Heusler ScNi2Sn in Fm-3m was studied in PET-OMAD-S (machine-learned potential), where its lowest zone-centre optic mode frequency (negative when imaginary) equals 108.5 1/cm, its average linear CTE at 300 K equals 14.99 ppm/°C, its Grüneisen parameter at 300 K equals 2.244, its molar heat capacity at constant pressure and 300 K equals 97.60 J/(mol K) and its entropy at 298.15 K equals 141.04 J/(mol K).

Measurements on InN (P63mc) find a linear thermal expansion coefficient of 3.8 10⁻⁶/K (wurtzite, 298 K), a linear thermal expansion coefficient of 3.83 10⁻⁶/K (in the basal plane, 300 K), a linear thermal expansion coefficient of 2.9 10⁻⁶/K (along c) and a heat capacity of 41.2 J/(mol K) (298 K). w-indium nitride (InN) was studied in DFT (PBEsol), where its lowest zone-centre optic mode frequency (negative when imaginary) equals 83.72 1/cm, its average linear CTE at 300 K equals 3.826 ppm/°C, its CTE perpendicular to c at 300 K equals 3.916 ppm/°C, its linear expansion coefficient α∥c at 300 K equals 3.648 ppm/°C, its Grüneisen parameter at 300 K equals 0.737 and its molar heat capacity at constant pressure and 300 K equals 39.32 J/(mol K).

In experiments on YTaO4 (C2/c), the linear thermal expansion coefficient is 10 10⁻⁶/K (polycrystal, 298 to 1673 K, push-rod dilatometry). In experiments on YTaO4 (M' monoclinic, P2/c), the standard entropy is 115.6 J/(mol K) (powder, 298 K, cryogenic heat capacity measurements). yttrium tantalate (YTaO4) in I4_1/amd was studied in DFT (PBEsol), where its lowest zone-centre optic mode frequency (negative when imaginary) equals 85.70 1/cm, its ⟨ε∞⟩ equals 3.950, its average linear CTE at 300 K equals 3.355 ppm/°C, its Grüneisen parameter at 300 K equals 0.618, its molar heat capacity at constant pressure and 300 K equals 116.82 J/(mol K) and its entropy at 298.15 K equals 138.78 J/(mol K).

Measurements on Mg2Ge (Fm-3m) at ambient pressure find a linear thermal expansion coefficient of 15 10⁻⁶/K (300 K, quoted from Chung et al.), a Grüneisen parameter of 1.38 (high-temperature value, thermal expansion), a heat capacity of 16.62 cal/(mol K) (298 K) and a standard entropy of 86.7 J/(mol K) (298 K). cubic magnesium germanide (Mg2Ge) (3 GPa) was studied in DFT (PBEsol), where its lowest zone-centre optic mode frequency (negative when imaginary) equals 235.8 1/cm, its average linear CTE at 300 K equals 12.42 ppm/°C, its Grüneisen parameter at 300 K equals 1.296, its molar heat capacity at constant pressure and 300 K equals 69.57 J/(mol K) and its entropy at 298.15 K equals 84.51 J/(mol K).